| crystal | symmetry | method | result | experiment |
|---|---|---|---|---|
| orthorhombic Ir1 Sn1 | Cmcm, No. 63 | HISS | V/N 19.0 A^3/atom | Ir1 Sn1 (P63/mmc): volume = 19.05 Å³/atom (diffraction) |
| Fe2NiGa | I4/mmm | DFT (r2SCAN) | 4p-projected electron count per Ga site in the occupied bands 2.7; centre of gravity of the occupied Ga 4p states with respect to the Fermi energy -4.00 eV | - |
| trigonal Mg1 O2 Zn1 | P3m1, No. 156 | rigid-ion Morse (force field) | V/N 11.8 A^3/atom | - |
| La2Ni3PdAs4 | P-4m2 | DFT (r2SCAN) | Ni–As nearest-neighbor distance 2.40 angstrom; Pd–As nearest-neighbor distance 2.52 angstrom; La–As nearest-neighbor distance 3.19 angstrom | - |